In the gas phase, rhodium (Rh) has a first ionization potential of 720 kJ/mol as a free atom. The first ionization potential of palladium (Pd) is 804 kJ/mol. The first ionization potential of silver (Ag) is 731 kJ/mol. For cadmium (Cd), the first ionization potential is 868 kJ/mol. Indium (In) has a first ionization potential of 558 kJ/mol. The first ionization potential of tin (Sn) is 709 kJ/mol.